First-principles data

compound, symmetry, measured, method, result
Ga₃Ru₄Cr, #139, -, DFT-r2SCAN, formation energy relative to the convex hull 2 meV/atom; cohesive energy E_c 4.92 eV atom⁻¹; N(E_F) 0.82 per eV per atom; Sommerfeld parameter γ from the bare DOS at E_F 15.36 mJ/(mol K²); D_calc 10.27 g/cm3
nickel ditelluride (NiTe2), #58, "NiTe2 (P-3m1): Sommerfeld coefficient = 4.59 mJ/(mol K²) (from the low-temperature heat capacity, on a single crystal)", PBEsol+DMFT, γ_el 4.320 mJ/(mol K²)